Values from experiment

- GdCd4B3O10 (Cm, 36 atoms per cell, 293 K, diffraction): volume of the unit cell (experimental) 434 Å³
- ErAl9Ni3 (R32, hexagonal axes, 78 atoms per cell, diffraction): volume of the unit cell (experimental) 1250 Å³
- TiMn2 (P63/mmc, 12 atoms per cell, diffraction): volume of the unit cell (experimental) 159 Å³
- Bi2BaTa2O9 (Aurivillius, tetragonal, I4/mmm, 28 atoms per cell): volume of the unit cell (experimental) 396 Å³
- Li4ZrGe2 (R-3m, hexagonal axes, 21 atoms per cell, diffraction): volume of the unit cell (experimental) 364 Å³
- CrN (Fm-3m, Z = 4, powder X-ray diffraction): volume of the unit cell (experimental) 71 Å³
- Fe3Si (Fm-3m, Z = 4): volume of the unit cell (experimental) 181 Å³
- TaN (B35 type, P6/mmm, Z = 3): volume of the unit cell (experimental) 68 Å³
- KBa2P5O15 (Pc, Z = 2, diffraction): volume of the unit cell (experimental) 682 Å³
- Cs2SiF6 (Fm-3m, Z = 4, single crystal, 200 K, single-crystal X-ray diffraction): volume of the unit cell (experimental) 696 Å³
- Fe2Mo (hexagonal Laves, P63/mmc, 12 atoms per cell): volume of the unit cell (experimental) 152 Å³
- RbSrCO3F (P-6m2, 7 atoms per cell, 293 K, diffraction): volume of the unit cell (experimental) 116 Å³